r2SCAN+U predicts that NaSrCeBr6 [P-31c] has an unsigned quadrupole coupling constant (QCC) of Sr of 3.27 MHz, a highest Sr NQR frequency of 0.544 MHz, a main component Vzz of the EFG tensor at Br of 8.89 ×10²¹ V/m², an asymmetry parameter of the electric field gradient at Br of 0.92, an unsigned quadrupole coupling constant (QCC) of Br of 66.4 MHz and a highest Br NQR frequency of 37.5 MHz.
r2SCAN+rVV10 with HSE06 band edges predicts that oxygen incorporated on the phosphorus sublattice (OP) in CdIn4P4Se [R3m] (lattice site 3a (0 0 0.05), growth environment most favourable for its incorporation) has an E_form at the VBM (q = +1) of 0.68 eV, an E_form at the VBM (q = 0) of 1.84 eV and an E_form at the VBM (q = -1) of 3.28 eV.
HSE06 hybrid DFT predicts that ZnMnGa4S8 [C2] has a theoretical min. direct gap of 3.39 eV.
Meep, on r2SCAN with the gap of HSE06 gives LiBeN [P21/c] a flat-lens zone efficiency at λ = 532 nm of 27.8 %.
r2SCAN meta-GGA predicts that Cs2RbKCd4P4 [C2/m] (biaxial ε∥ = -1%, (010) plane) has a longest center-to-vertex distance in the Cd coordination polyhedron of 2.552 Å and an out-of-plane strain ε⊥ for the (010) orientation of 0.481 %.
r2SCAN meta-GGA predicts that Y3Co2Ga [P4/mmm] has an Y 4d orbital occupancy per atom of 2.2, an occupied Y 4d band centre relative to EF of -1.78 eV, a Co 3d orbital occupancy per atom of 7.8, an occupied Co 3d band centre relative to EF of -1.79 eV, a Ga 4s orbital occupancy per atom of 1.2 and an occupied Ga 4s band centre relative to EF of -6.25 eV.
Stillinger-Weber (force field) predicts that Cd2ZnSeTeS [Cc] has a shear modulus (VRH average) of 30.19 GPa, a Young's modulus (Voigt–Reuss–Hill average) of 77.21 GPa, a Γ-point frequency of the computational cell's topmost phonon branch of 409.4 cm⁻¹, a mixing energy relative to Cd2ZnSeTe2 and Cd2ZnSeS2 in the Cmc21 structure of 10.25 meV/atom, a Poisson's ratio νH in the Hill approximation of 0.279 and a longitudinal sound velocity vl (polycrystalline) of 4.247 km/s.
HISS gives a (11-20)-oriented surface of SnGe4SSe4 [R3m] (5.9 Å thick) a theoretical VBM–CBM gap of 1.38 eV.
r2SCAN with HSE06 band edges gives a vacancy on the strontium sublattice (VSr) in tetragonal strontium tin oxide [I4/mcm] (at the defect's most favorable μ limit) a formation energy ΔEf with the Fermi level at the center of the bandgap of 2.81 eV.
r2SCAN+rVV10 gives non-crystalline germanium-tellurium-sulfur (35 at.% Ge, 30 at.% Te and 35 at.% S) (remark: a learned potential made the glass; this method failed its lab check; its conductivities tend to be low) a diffuson thermal conductivity (Allen-Feldman) at 300 K of 0.152 W/(m·K) and a thermal diffusivity (300 K) of 0.118 mm²/s.
r2SCAN meta-GGA gives BaPdTe [I41md] (remark: without LO-TO splitting) a highest optical phonon frequency at Γ of 153 cm⁻¹.
rigid-ion Morse (force field) gives dimagnesium titanate [P-3m1] a V/N of 11.8 Å3/atom.
r2SCAN meta-GGA predicts that LaRuGe3 [I4mm] has a color coordinate L* of 78, a redness (a*) of 2, a b* (CIELAB color) of 3 and a colour coordinate C* (CIELAB) of 3.
r2SCAN meta-GGA predicts that cubic quadruple perovskite CaMn7O12 (remark: not the ground state) has a V/N of 10.0 Å3/atom. Experiment gives CaMn7O12 (R-3) a volume of 10.01 Å³/atom (250 K, diffraction).
r2SCAN+D3(BJ) gives TiSHCl [R3m] (biaxial ε∥ = +1.6%, (0001) plane) a mh* (harmonic average over directions) of 1.214 m0, a total energy per atom referenced to zero strain of 5.541 meV/atom and an average of the two in-plane principal stresses (tension taken as positive) of 3.699 GPa.
r2SCAN+rVV10 shifted to the HSE06 gap gives Li2TlGaSe4 [I-4] a n(E ⊥ c) at 589 nm of 2.87 and a refractive index for 589 nm light polarised parallel to the c-axis of 2.89.